Laboratory data

By experiment, one obtains for Al2Ca3(SiO4)3 (grossularite, Ia-3d, 160 atoms per cell) a unit cell volume of 1672 Å³.
By experiment, one obtains for BaBAsO5 (P31, Z = 3, diffraction) a unit cell volume of 325 Å³.
By experiment, one obtains for C7H3Br2F2IN3 (P-1, Z = 2, 120 K, diffraction) a unit cell volume of 543.5 Å³.
By experiment, one obtains for Ca3PCl3 (Mg3NF3 type, Pm-3m, Z = 1, powder, X-ray diffraction) a unit cell volume of 183.5 Å³.
Measurements on TaC (Fm-3m, 8 atoms per cell) yield a unit cell volume of 88.12 Å³.
Measurements on Y(OH)3 (Y(OH)3 type, P63/m, Z = 2) yield a unit cell volume of 119 Å³.
Measurements on SrCuSi4O10 (wesselsite, P4/ncc, 64 atoms per cell, powder X-ray diffraction) yield a unit cell volume of 845 Å³.
By experiment, one obtains for Mg2Pb (cF12, Fm-3m, 12 atoms per cell) a unit cell volume of 315.8 Å³.
By experiment, one obtains for AlAgSe2 (I-42d, 16 atoms per cell, diffraction) a unit cell volume of 381.3 Å³.
By experiment, one obtains for Y (P63/mmc, 2 atoms per cell, diffraction) a unit cell volume of 66.37 Å³.
By experiment, one obtains for CrSb2 (Pnnm, 6 atoms per cell, polycrystal, X-ray diffraction) a unit cell volume of 135.3 Å³.
Measurements on Bi2O3 (I23, 60 atoms per cell, diffraction) yield a unit cell volume of 1024 Å³.
By experiment, one obtains for Rh2As (α, anti-CaF2 type (C1), Fm-3m, 12 atoms per cell) a unit cell volume of 182.8 Å³.
Measurements on Cu4As2O9 (P-1, 30 atoms per cell, diffraction) yield a unit cell volume of 360.1 Å³.
Measurements on Ba3MgSb2O9 (P63/mmc, 30 atoms per cell, diffraction) yield a unit cell volume of 426.2 Å³.
Measurements on H4C3N2Cl (C2/m, Z = 4, 293 K, diffraction) yield a unit cell volume of 464 Å³.